DFT results

When V6OsGe (Pm-3) is calculated with MACE-MPA-0 (machine-learned potential), the mean atomic volume is 13 Å^3/atom. We ran r2SCAN+D4 on Ge4As2Te7 (R3m) and found that its mean atomic volume is 27 Å^3/atom. We ran GGA-PBEsol on TiTaAl2 (P4/mmm) and found that its mean atomic volume is 16 Å^3/atom. We ran MACE-MPA-0 (machine-learned potential) on TaW2 (I4/mmm) and found that its mean atomic volume is 17 Å^3/atom. When SrCd2As2 (P-3m1) is calculated with PET-OMAD-S (machine-learned potential), the mean atomic volume is 25 Å^3/atom. We ran PBE+D3(BJ) on 2H-tin(IV) sulfide (+1% biaxial strain in the (0001) plane) and found that its mean atomic volume is 23 Å^3/atom. When BiI2Cl (C2/m) is calculated with r2SCAN+rVV10, the mean atomic volume is 39 Å^3/atom. We ran WC on caesium silver antimony chloride double perovskite (Fm-3m) (+2.4% biaxial strain in the (111) plane) and found that its mean atomic volume is 30 Å^3/atom. As measured, unstrained Cs2AgSbCl6 (Fm-3m) has a volume of 30.32 Å³/atom (213 K, diffraction).